DFT results

## rock-salt BaO [Fm-3m]
evGW0 results
theoretical band gap: 3.95 eV
experiment: band gap 3.8 eV (cubic, 300 K)

## ScO(OH)·H2O [P21], element: O
r2SCAN, with a core hole results
mean O 1s binding energy with a core hole: 529.14 eV
range of the O 1s binding energies over the sites: 2.81 eV

## Ni8 O9 [Cm]
r2SCAN+U results
volume: 9.4 Å³ per atom

## Fe1 I1 V1 [P-3m1]
r2SCAN+rVV10 results
density: 5.88 g/cm³
energy above competing phases: 355 meV/atom
cohesive energy: 3.91 eV/atom
states at Fermi level: 0.29 per eV per atom

## ZrPt3 [P63/mmc]
PBE results
energy of formation: -1.03 eV per atom

## C1 Nb1 [P-6m2]
r²SCAN results
lowest optical phonon at the zone centre (negative if imaginary): 461.0 cm⁻¹

## Ag1 Cl1 Hg1 Te1 [P4/nmm]
HSE06 results
theoretical band gap: 0.59 eV

## half-Heusler TaFeSb [F-43m]
PET-OMat-S+D3(BJ) (machine-learned potential) results
lowest optical phonon at the zone centre (negative if imaginary): 184.1 cm⁻¹
mean lattice thermal conductivity at 300 K: 27.31 W/(m K)
mean lattice thermal conductivity at 300 K with a single isotope of each element: 27.52 W/(m K)
experiment: thermal conductivity 8.8 W/(m K) (polycrystal, 295 K, laser flash)

## B2 Ga2 Th1 [I4/mmm]
r²SCAN results
density: 8.84 g/cm³
energy above competing phases: 512 meV/atom
cohesive energy: 4.84 eV/atom
states at Fermi level: 0.40 per eV per atom

## InAs with 47% GaAs, doped with 10^16.1 cm⁻³ Mg, grown at 750 °C with anion share 0.2 and 10^−1 bar of hydrogen, annealed at 400 °C
VASP (PBEsol) results
log10 of the holes per cm³: 18.05
acceptor level: 0.0173 eV
log10 of the solubility per cm³: 19.62
supersaturation: -0.892 eV

## Ba4 La1 Li12 [P-6m2]
r²SCAN results
density: 2.32 g/cm³
energy above competing phases: 74 meV/atom
cohesive energy: 1.75 eV/atom
states at Fermi level: 0.77 per eV per atom

## Cu1 Ga2 O4 [P-1]
r²SCAN results
net moment: 0.00 μB per atom

## ScIrAs [Pnma]
r²SCAN results
bulk modulus: 155 GPa

## AlB2-type YB2 [P6/mmm]
rSCAN results
density of states within about 0.2 eV of the Fermi level: 0.286 states/eV per atom
mean Fermi velocity: 6.507 10⁵ m/s

## Sc3InC [Pm-3m], on the lattice of Ti3InC
PBEsol results
theoretical band gap: 0.00 eV

## Li2RuSi [R-3m]
r²SCAN results
energy of formation: -0.45 eV per atom

## Al1 Cd1 In1 O4 [R3m]
r²SCAN results
theoretical smallest direct gap: 1.625 eV

## Ba1 Zn1 [Pm-3m], lattice parameters set to BaHg values
PBE results
density of states within about 0.2 eV of the Fermi level: 0.789 states/eV per atom
mean Fermi velocity: 5.885 10⁵ m/s

## Cr1 Fe1 O4 [I-4]
r2SCAN+U results
density: 2.56 g/cm³
energy above competing phases: 154 meV/atom

## HgCdSe2 [R3m]
PBEsol results
elastic constant C44: 12.74 GPa
Poisson's ratio (Hill average): 0.370
longitudinal speed of sound in a polycrystal: 3.236 km/s
transverse speed of sound in a polycrystal: 1.468 km/s
elastic Debye temperature: 161.1 K

## Ge2 Sc2 Te5 [P-3m1]
LDA results
lowest optical phonon at the zone centre (negative if imaginary): 38.68 cm⁻¹

## Mo1 S2, two-dimensional crystal, bilayer, 180° twist, S on top of Mo
WC results
electron affinity: 4.29 eV

## Al1 Rh1 Ru1 [I4mm], neutral ruthenium vacancy (V_Ru), 27-atom supercell, referenced to the pure elements
PBE results
defect formation energy: 0.67 eV

## HgI4 [Cmcm]
r2SCAN+rVV10 results
least plasma energy over polarisations: 0.01 eV
share of sunlight that a flat surface absorbs: 49 %
plasmonic quality −ε1/ε2 at 633 nm: 0.00
reflectance at 633 nm: 50 %
transmittance of daylight through a film 10 nm thick: 86 %
contrast of the reflectance between polarisations at 633 nm: 55 points

## TaNb2N3 [P-62m]
MACE-MPA-0 (machine-learned potential) results
energy of formation: -1.09 eV per atom

## AlB2-type ScB2
PBEsol results
energy of formation: -0.89 eV per atom
experiment: formation enthalpy -0.915 eV/atom (298 K)

## Hg1 Na1 Se1 [C2/m]
r²SCAN results
net moment: 0.00 μB per atom

## hexagonal VB2, under an applied pressure of 15 GPa
PBEsol results
elastic constant C13: 178.0 GPa
elastic constant C33: 595.4 GPa
elastic constant C44: 285.4 GPa
Poisson's ratio (Hill average): 0.180
longitudinal speed of sound in a polycrystal: 11.64 km/s
transverse speed of sound in a polycrystal: 7.268 km/s

## CsCl-type LiMg
r²SCAN results
volume: 20.2 Å³ per atom

## Ca1 In1 Sn2 [P4/mmm], wavelength: 633, thickness: 10
PBE results
chroma C*: 1
share of sunlight that a flat surface absorbs: 19 %
share of daylight that a film 10 nm thick passes: 22 %
width of the hyperbolic range of photon energy: 0.00 eV

## In1 N3 Sc1 Y1 [P3m1]
PBEsol results
remark: without LO-TO splitting
top optical phonon: 587 cm⁻¹

## KAs4O6Cl [P6/mmm]
r2SCAN+rVV10 results
density: 3.76 g/cm³
energy above competing phases: -12 meV/atom
cohesive energy: 4.11 eV/atom